DFT results

Formula, Space group, measured, Method, Remark, Formation energy [eV/atom]
MoNiGe, #62, -, DFT-r2SCAN, -, -0.19
Heusler Co2MnSi, -, "formation enthalpy = -0.439 eV per atom (at 298 K, by direct synthesis calorimetry)", rVV10, -, -0.38
Zn2SnGeN4, #31, -, DFT-r2SCAN, -, -0.19
SrCaPb, #62, -, SevenNet-0 (machine-learned potential), -, -0.59
zinc-blende indium monophosphide, #216, "formation enthalpy = -22 kcal/mol (sphalerite, 298 K)", HSE06+D3, -, -0.29
CdH2SCl2, #36, -, r2SCAN+rVV10, -, -0.76
In4BiSb3, #215, -, r2SCAN+rVV10, -, -0.16
GaB4P4Sb, #82, -, DFT (LDA), doubtful: it includes the strain energy of another functional's geometry, -0.19